First-principles data

We ran r²SCAN on K₈In₁₁ in R3̄c and found that its states at the Fermi level per eV per atom of its element (In 5s) is 0.053 and its states at the Fermi level per eV per atom of its element (In 5p) is 0.53. We ran r2SCAN-L on TlCuSe₂ in I4̄2d and found that its formation energy is -0.27 eV/atom. Experimentally, it has a formation enthalpy of -98 kJ/mol (at 298 K, by electromotive force measurements). We ran r²SCAN on pyrite-type GeN₂ and found that its static dielectric constant is 14.8. When SrPd₂Ge in Pmmn is calculated with r²SCAN, the unscreened plasma energy of free electrons is 4.31 eV, the least unscreened plasma energy over polarisations is 1.25 eV, the lowest plasmon is 11.68 eV, the plasmonic quality −ε1/ε2 at 633 nm is 0.03, the sunlight absorbed by an opaque piece is 43 % and the daylight through a 10 nm film is 36 %.